Calculated properties

Q: What does MACE-MPA-0 (machine-learned potential) give for antifluorite sodium sulfide (-1.5% isotropic strain within the (110) plane)?
A: The volume per atom is 23.2 Å³ per atom.
Experimentally, unstrained Na2S (Fm-3m) has a volume of 23.39 Å³/atom (diffraction).

Task: estimate the MEAM (force field) result for lithium (#229) (+1.6% isotropic strain within the (001) plane).
Answer: volume per atom 22.4 Å³ per atom
When unstrained Li (Im-3m) is measured, the volume is 21.63 Å³/atom (293 K, diffraction).

Q: What does r2SCAN+rVV10 give for PdSeIBr (#2)?
A: The volume per atom is 27.6 Å³ per atom.

Task: estimate the DFT (r2SCAN) result for HeMg12 (#162).
Answer: volume per atom 22.0 Å³ per atom

Task: estimate the r2SCAN+U+rVV10 result for Rb3CrCl5 (#15).
Answer: volume per atom 28.9 Å³ per atom

Task: estimate the DFT (PBEsol) result for Co6ZrNiGe5 (#187).
Answer: volume per atom 12.6 Å³ per atom

Q: What does DFT (r2SCAN) give for Zr2SeS2 (#9)?
A: The volume per atom is 21.1 Å³ per atom.

Q: What does hybrid DFT (HSE06) give for Sr3Lu8O15 (#8)?
A: The volume per atom is 13.9 Å³ per atom.